Q: What does r2SCAN shifted to the HSE06 gap give for CsK<sub>2</sub>PuO<sub>5</sub> in Immm?
A: The onset of direct absorption at 1 per μm is 3.36 eV, the calculated onset above band gap is 0.18 eV, the onset of direct absorption at 10 per μm is 3.46 eV, the direct absorption at 589 nm is 0.00 per μm and the efficiency of an ideal solar cell 0.5 μm thick by direct absorption is 2.0 %.

Q: What does r²SCAN give for Sc<sub>6</sub>AsSe<sub>5</sub> in C2/m?
A: The density is 5.00 g/cm³, the energy above competing phases is 13 meV/atom, the cohesive energy is 5.11 eV/atom and the states at Fermi level is 0.49 per eV per atom.

Task: estimate the MACE-MPA-0 (machine-learned potential) result for LaScCu2O2Te2 in P4mm (on the lattice of YScCu2O2Te2).
Answer: lowest optical phonon at the zone centre (negative if imaginary) 50.17 cm⁻¹

When Sb5O7I (P21/c) is measured, the volume is 19.20 Å³/atom (diffraction).
Task: estimate the PBE0 result for 2MC-Sb<sub>5</sub>O<sub>7</sub>I.
Answer: volume 21 Å³ per atom

Q: What does GFN1-xTB (tight binding) give for CoSi in Pnma (-1.2% biaxial strain parallel to (001)) (remark: doubtful: it relaxed to a cell whose proportions differ from the given one's by over 8%)?
A: The lowest optical phonon at the zone centre (negative if imaginary) is 124.2 cm⁻¹.

Q: What does r2SCAN with hybrid band edges give for amorphous Mg2Ta2O7 on SiGe (remark: a learned potential made the glass; this method failed its lab check)?
A: The electron barrier is 1.897 eV and the hole barrier is 3.516 eV.

Task: estimate the r2SCAN+rVV10 result for RbTl<sub>2</sub>YCl<sub>6</sub> in R3.
Answer: hole mass (in the ab plane) 4.2 m_e and hole mass (along c) 5.3 m_e

Q: What does LDA give for Al<sub>3</sub>N<sub>2</sub>As in Cmc2<sub>1</sub> (+2.25% biaxial strain parallel to (001))?
A: The calculated band gap is 1.6 eV.